Computed values

At the optB88-vdW level, hexagonal IrAl3 (P63/mmc) (-3% biaxial strain in the (0001) plane) shows a mean density of states in a window of roughly ±0.2 eV centred on EF of 0.227 states/eV per atom. As measured, CrO3 (phase not stated) has an optical gap of 2.0 eV (crystalline phase). According to HSE, tetragonal CrO3 (P4/nmm) has a calculated bandgap energy of 0.0 eV. As measured, TlBiS2 (R-3m) has a volume of 26.59 Å³/atom (295 K, diffraction). According to PET-OMAD-S (machine-learned potential), TlBiS2 (R-3m) has an atomic volume of 26 A^3/atom. According to mBJ, rhombohedral Ca2PI (R-3m) (-2.4% biaxial strain in the (11-20) plane, other dimensions held) (remark: doubtful) has an average electron effective mass of 0.47 m_0. At the GGA-PBE level, rock-salt ZrC (Fm-3m) shows a mean density of states in a window of roughly ±0.2 eV centred on EF of 0.154 states/eV per atom, a mean magnitude of the group velocity on the Fermi surface of 5.617 10⁵ m/s, a Drude ħω_p (rms average over x, y and z) of 3.156 eV and a mean ρ0 × λ over crystal directions of 31.59 10⁻¹⁶ Ω m². At the r²SCAN level, rhombohedral RbSc(SO4)2 (R-3) shows a formation energy per atom of -2.2 eV atom⁻¹. According to r²SCAN, trigonal HfNbCN (P3m1) has a mean density of states in a window of roughly ±0.2 eV centred on EF of 0.149 states/eV per atom, a Voigt–Reuss–Hill shear modulus of 160.3 GPa, an isotropic Young's modulus in the Voigt–Reuss–Hill (VRH) scheme of 404.8 GPa, a c11 of 550.1 GPa, a c12 of 172.8 GPa and a c13 of 127.0 GPa. At the r2SCAN+U level, trigonal MoCl3 (P-31m) shows a total magnetic moment per atom of 0.0 μB per atom. According to r²SCAN, tetragonal YTiSi (P4/nmm) has a maximum atomic magnetic moment μ_max of 0.69 Bohr magnetons, a μ0M of 0.08 T, a magnitude of the spin polarization at the Fermi level of 31 % and a ferromagnetic stabilization energy relative to the lowest competing magnetic order of 37 meV per magnetic atom. According to r²SCAN, cubic PdAg3 (Pm-3m) has an atomic volume of 17 A^3/atom. According to HSEsol, tetragonal CuAlSi2N4 (I-4) has an atomic volume of 10 A^3/atom. In the lab, unstrained SiC (3C, F-43m) shows a band gap of 2.36 eV (298 K). According to GW (G0W0@PBE), 3C-SiC (F-43m) (-2% uniaxial strain along [110]) has a calculated bandgap energy of 2.0 eV. At the PET-OMAD-S (machine-learned potential) level, B20 TcSi shows a polycrystalline longitudinal elastic wave velocity vl of 6.780 km s⁻¹, a polycrystalline transverse sound velocity of 3.578 km s⁻¹ and a Debye temperature ΘD from the average sound velocity of 503.8 K. At the r²SCAN level, tetragonal Ti8Co16Ga3Ge4C2 (I4/mmm) shows a ρ_calc of 7.88 g cm⁻³, a ΔE vs. competing phases of 94 meV atom⁻¹, an energy of cohesion of 5.02 eV atom⁻¹ and a DOS at the Fermi level of 0.26 per eV per atom. At the r²SCAN level, rhombohedral Li5Rh2AlSi2 (R3m) (element: Al) shows a mean Al 2p3/2 core-level shift due to screening of 0.36 eV. According to r2SCAN+rVV10, LaNi2Sn2 (P4/nmm) has a total magnetic moment per atom of 0.0 μB per atom. According to HSE, rhombohedral KNa2Cu3P2 (R-3m) has a calculated direct band gap of 1.35 eV. Experimentally, Na (Im-3m) has a band gap of 0 eV (bcc, a metal, no gap). According to LDA (VWN), bcc Na has a calculated bandgap energy of 0.0 eV. In the lab, Al (Fm-3m) at ambient pressure shows a volume of 16.41 Å³/atom (diffraction). At the r²SCAN level, fcc Al (at 2.5 GPa) shows an atomic volume of 16 A^3/atom. According to HSE, orthorhombic NbO2Br (Ama2) has a calculated bandgap energy of 2.6 eV. At the GGA-PBEsol level, tetragonal NiRuAl2 (P4/mmm) shows a resistivity ρ at 300 K of 9 μΩ·cm. According to r2SCAN+rVV10, orthorhombic FeBrCl2 (Pnnm) has a total magnetic moment per atom of 0.0 μB per atom. According to GGA-PBE, BeB2H2 (P-3m1) has a ρ_calc of 1.91 g cm⁻³, an energy of cohesion of 3.71 eV atom⁻¹ and a DOS at the Fermi level of 0.08 per eV per atom. According to GGA-PBEsol, Hf2InC MAX phase (P63/mmc) has a smallest principal value of the phonon-limited resistivity tensor at 300 K of 8.99 μΩ·cm, a resistivity anisotropy ρ_max/ρ_min of 4.93 and an electrical resistivity of a square nanowire 8 nm wide at 300 K of 18.7 μΩ·cm.